Crystal  Symmetry  System  Method  Remark  Result  lab value
Co2LuLiB8  Amm2, no. 38  -  PBEsol, quasi-harmonic to first order  -  PBEsol coefficient of linear thermal expansion (CLTE) at room temperature, averaged over the three axes 6.7 ppm/K; PBEsol mean coefficient of linear thermal expansion (CLTE) between 300 and 1000 K 8.8 ppm/K; mode-averaged Grüneisen parameter at room temperature calculated with the PBEsol functional 1.29; αV BT (300 K, PBEsol) 4.08 MPa/K  -
MgO  Fm-3m  -  GGA-PBEsol  -  density ρ 3.585 g/cm^3; mean distance to the closest neighbouring atom 2.105 Å; unit-cell parameter a 4.211 Å; avg. NN distance at the O site (6 neighbors) 2.105 Å  density = 3.6 g/cm³ (periclase, cubic), a = 4.212 Å (rocksalt, quoted experiment)
Sr6Si2NH  I4/m, no. 87  gap: HSE06, wavelength: 589, thickness: 500  an independent-particle absorption spectrum (r2SCAN, shifted to HSE06's gap)  -  calculated absorption onset offset E_onset − Eg 0.01 eV; variation of the optical absorption onset with polarisation 0.01 eV; linear absorption coefficient at a wavelength of 589 nm 25.98 per μm; theoretical maximum solar cell efficiency for a film 500 nm thick 30.8 %; refractive index n (λ = 589 nm) 3.92; birefringence Δn at 589 nm 0.050  -
TiRuIrAl  F-43m  -  PET-OMAD-S (machine-learned potential)  without LO-TO splitting  ω_max(Γ) 324 1/cm  -